Sr3La (P63/mmc) by r²SCAN → EFG tensor eigenvalue Vzz for Sr -1.07 ×10²¹ V/m², η of the EFG at Sr 0.50, Sr quadrupolar coupling magnitude 7.93 MHz, highest NQR transition frequency for Sr 1.29 MHz, EFG tensor eigenvalue Vzz for La 2.05 ×10²¹ V/m², η of the EFG at La 0.00
HfGe3O8 (P2/m) by r²SCAN → theoretical largest spacing between adjacent energy levels near the Fermi level 2.280 eV, theoretical energy gap between occupied and unoccupied states 2.280 eV
hexagonal Tl3PO4 (P6_3, no. 173), (11-20) surface, top layer Tl, then Tl, from the bulk band edges by HSE → valence band maximum below the vacuum level 5.47 eV
tetragonal Rb2TcBr4Cl2 (I4/mmm, no. 139) by r²SCAN+rVV10 → E above hull 4 meV/atom, energy of cohesion 3.33 eV per atom, crystal density 4.08 g/cm³
cubic Cu7Zn (Fm-3m, no. 225), Au on the Zn site, 1/4 substitution by GGA-PBEsol → electronic DOS in a window of about ±0.4 eV centered on the Fermi energy 0.293 states/eV per atom
Ti3Pd3Au2 (P4/mmm) by r²SCAN → avg. Bader charge (Ti) 1.54 e, avg. Bader charge (Pd) -0.93 e, avg. Bader charge (Au) -0.91 e
beta-Ga2O3 (C2/m, no. 12), defect pair of the Ga self-interstitial and S on the O site by HSE (remark: at or just beyond a band edge in HSE06) → charge-state transition level (+/-) referenced to the VBM 4.50 eV, charge-state transition level (+/-) under the CBM -0.31 eV
Li4P3 (Pnma) by r²SCAN → avg. Bader charge (Li) 0.88 e, avg. Bader charge (P) -1.17 e
monoclinic OsGe2 (C2/m, no. 12) by PET-OMATPES (a learned potential that was trained on r²SCAN), at its own relaxed structure and not DFT's → volume 15.7 Å³/atom
tetragonal Ni8Ge (I4/mmm, no. 139) by r²SCAN → second-order elastic constant C11 361 GPa, second-order elastic constant C12 99.2 GPa, second-order elastic constant C13 173 GPa, second-order elastic constant C33 289 GPa, second-order elastic constant C44 125 GPa, second-order elastic constant C66 51.4 GPa
Ga7P5Sb2 (R3m), on the lattice of In7P5Sb2 by HSE → theoretical band gap Eg 0.00 eV
orthorhombic YMg14Bi (Amm2, no. 38) by r²SCAN → Fermi-level density of states g(EF) in the presence of SOC 0.39 per eV per atom
monoclinic HfO2 (P2_1/c, no. 14), defect pair of a Li interstitial defect and C on the O site by HSE (remark: some electrons of Li_i(-1) may be the host's own) → Eb for EF at the CBM (energy cost of separating the pair) 0.30 eV
Zr2FePdBi2 (I-42d), at 600 K by r²SCAN → phonon frequency at which cumulative κ_lat reaches 50% of the total 47 1/cm, phonon frequency at which cumulative κ_lat reaches 90% of the total 99 1/cm
hexagonal Rb6MnP4 (P6_3mc, no. 186) by r²SCAN+rVV10 → volume 33.7 Å³/atom
monoclinic CaZnTi2O6 (C2/c, no. 15), free holes by r²SCAN + spin-orbit coupling → Seebeck coefficient at room temperature and a carrier concentration of 1e+18 cm⁻³ 667 μV/K, Seebeck coefficient at room temperature and a carrier concentration of 1e+19 cm⁻³ 469 μV/K, Seebeck coefficient at room temperature and a carrier concentration of 1e+20 cm⁻³ 274 μV/K, Seebeck coefficient at room temperature and a carrier concentration of 1e+21 cm⁻³ 106 μV/K
rock-salt RbH by HSE → theoretical lowest direct bandgap 3.91 eV [experiment: optical gap = 4.91 eV (at an unstated temperature, by optical transmission)]
triclinic CoNi2Sb8 (P-1, no. 2) by LDA (VWN) → electronic DOS in a window of about ±0.4 eV centered on the Fermi energy 0.485 states/eV per atom
cubic LiBr(100) with a trigonal Te(10-10) overlayer by r²SCAN+rVV10 with HSE06 band edges → VBM of Te relative to LiBr 2.59 eV, CBM of Te relative to LiBr -3.13 eV
GaAs, B on the Ga site by HSE → total magnetisation (charge state 0) 0 μ_B
tetragonal BiMnO4 (I4_1/amd, no. 141) by r²SCAN+U → net spin moment 0.33 μB per atom
Ba3CaRu2O9 (P-3m1), at 300 K by r²SCAN → lattice thermal conductivity (kL) 4.1 W m-1 K-1, isotopically pure lattice thermal conductivity 4.2 W m-1 K-1, κL at 100 nm grain size 3.0 W m-1 K-1, lattice thermal diffusivity αL 1.7 mm²/s, ρc_v 2.41 MJ/(m³ K), mode-heat-capacity-weighted average anharmonic linewidth as a percentage of frequency 1.9
orthorhombic Ta2Ir5Mn (Amm2, no. 38) by PBEsol+DMFT → highest long-lived on-site d-electron moment in the paramagnetic (PM) phase 2.416 μ_B, maximum equal-time d-shell moment 2.903 μ_B
KScBi2O6 (R3), R3 order with 38% unlike pairs by GGA-PBEsol → E_form -1.77 eV per atom